compound & symmetry & case & theory & result & measured \\
\hline
SmPdAs & P6$_3$mc & - & r²SCAN & convex hull distance ΔE$_{hull}$ 0.0 meV/atom; total DOS at the Fermi energy 0.23 per eV per atom; band-structure Sommerfeld coefficient γ$_{band}$ 1.65 mJ/(mol K²); mass per unit volume 8.83 g/cm³ & - \\
CuCrTiS4 & Imma & - & r²SCAN & convex hull distance ΔE$_{hull}$ 0.0 meV/atom; cohesive energy E$_c$ 4.56 eV atom⁻¹; total DOS at the Fermi energy 0.03 per eV per atom; band-structure Sommerfeld coefficient γ$_{band}$ 0.49 mJ/(mol K²); mass per unit volume 3.95 g/cm³ & CuCrTiS4 (spinel, Fd-3m): density 3.93 g/cm³ (X-ray density) \\
Sc$_3$NbPt$_{12}$ & P4/mmm & - & r²SCAN & convex hull distance ΔE$_{hull}$ 0.0 meV/atom; cohesive energy E$_c$ 6.45 eV atom⁻¹; total DOS at the Fermi energy 0.46 per eV per atom; band-structure Sommerfeld coefficient γ$_{band}$ 17.1 mJ/(mol K²); mass per unit volume 16.95 g/cm³; ΔH$_f$ (incl. SOC) -1.002 eV atom⁻¹ & - \\
beta-zinc tetraborate (ZnB4O7) & - & - & r²SCAN & vib. entropy (50 K) 2 J/(mol K); vib. entropy (100 K) 16 J/(mol K); vib. entropy (200 K) 58 J/(mol K); vib. entropy (298 K) 106 J/(mol K); vib. entropy (600 K) 244 J/(mol K); vib. entropy (1000 K) 376 J/(mol K) & - \\
Co3AsO8 & R-3m & at 10 GPa & PBEsol+DMFT & coefficient of the T-linear term in the electronic heat capacity 93.05 mJ/(mol K²) & - \\
La$_4$Ag$_3$Sb$_8$ & I$\bar{4}$2m & - & r²SCAN+rVV10 & convex hull distance ΔE$_{hull}$ 41 meV/atom; cohesive energy E$_c$ 4.11 eV atom⁻¹; total DOS at the Fermi energy 0.38 per eV per atom; band-structure Sommerfeld coefficient γ$_{band}$ 13.3 mJ/(mol K²); mass per unit volume 7.41 g/cm³; ΔH$_f$ (incl. SOC) -0.861 eV atom⁻¹ & - \\
NiZnSi & P42/mmc & - & PBEsol+DMFT & coefficient of the T-linear term in the electronic heat capacity 3.438 mJ/(mol K²) & - \\
Fe$_3$GaN & R$\bar{3}$m & - & r²SCAN & convex hull distance ΔE$_{hull}$ 175 meV/atom; cohesive energy E$_c$ 4.41 eV atom⁻¹; total DOS at the Fermi energy 0.19 per eV per atom; band-structure Sommerfeld coefficient γ$_{band}$ 2.20 mJ/(mol K²); mass per unit volume 7.49 g/cm³ & - \\
NiGa$_2$Sb$_3$ & P3m1 & - & PET-MAD, harmonic, on a structure that the potential relaxed and DFT didn't & ω$_{upper}$/ω$_{lower}$ of the lowest phonon gap (MLIP, 1 if none) 1.04; E$_{ZP}$ (ML potential) 26.4 meV/atom; vibrational entropy at 298 K from a machine-learning potential 231.6 J/(mol K) & - \\
Ca2GeS4 & Pnma & - & r²SCAN+rVV10 & vib. entropy (50 K) 18.9 J/(mol K); vib. entropy (100 K) 61.6 J/(mol K); vib. entropy (200 K) 142.8 J/(mol K); vib. entropy (298 K) 202.3 J/(mol K); vib. entropy (600 K) 317.8 J/(mol K); vib. entropy (1000 K) 405.3 J/(mol K) & - \\
Heusler Ni$_2$NbGa & Fm$\bar{3}$m & - & r²SCAN & vib. entropy (50 K) 17.6 J/(mol K); vib. entropy (100 K) 52.4 J/(mol K); vib. entropy (200 K) 108.4 J/(mol K); vib. entropy (298 K) 145.2 J/(mol K); vib. entropy (600 K) 213.2 J/(mol K); vib. entropy (1000 K) 263.6 J/(mol K) & - \\
spinel CdIn$_2$O$_4$ & - & - & r²SCAN & C$_v$(50 K) 28.0 J/(mol K); C$_v$(100 K) 63.0 J/(mol K); C$_v$(200 K) 115.5 J/(mol K); C$_v$(298 K) 141.4 J/(mol K); C$_v$(600 K) 165.2 J/(mol K); C$_v$(1000 K) 170.8 J/(mol K) & - \\
cubic CoSe2 & Pa-3 & - & r²SCAN & C$_v$(50 K) 15.6 J/(mol K); C$_v$(100 K) 44.7 J/(mol K); C$_v$(200 K) 65.1 J/(mol K); C$_v$(298 K) 70.2 J/(mol K); C$_v$(600 K) 73.5 J/(mol K); C$_v$(1000 K) 74.4 J/(mol K) & heat capacity 75.6 J/(mol K) (298.15 K, extrapolated from heat capacity measurements) \\
Zr$_2$FeRh & Cmmm & - & PBEsol+DMFT & coefficient of the T-linear term in the electronic heat capacity 19.156 mJ/(mol K²) & - \\
MoP & P$\bar{6}$m2 & under biaxial strain of -1.5% in the (11$\bar{2}$0) plane & PBEsol+DMFT & coefficient of the T-linear term in the electronic heat capacity 2.028 mJ/(mol K²) & MoP (P-6m2): Sommerfeld coefficient 2.38 mJ/(mol K²) (from the heat capacity, on a single crystal) \\
CuSe & R3m & - & PBEsol+DMFT & coefficient of the T-linear term in the electronic heat capacity 3.244 mJ/(mol K²) & - \\